Calculated properties

## NaPb$_3$PmO$_5$ (P2$_1$/m)
r2SCAN results
volume per atom: 21.3 A^3/atom

## SrAu$_9$Al$_3$ (C2/m)
r2SCAN results
volume per atom: 18.3 A^3/atom

## AgAsO$_3$ (Pn$\bar{3}$), spin-unpolarized
r2SCAN results
volume per atom: 11.4 A^3/atom
lab value: AgAsO3 (Pca21): volume = 13.57 Å³/atom (diffraction)

## NiFeB (I4/mcm), random alloy
r2SCAN results
volume per atom: 8.9 A^3/atom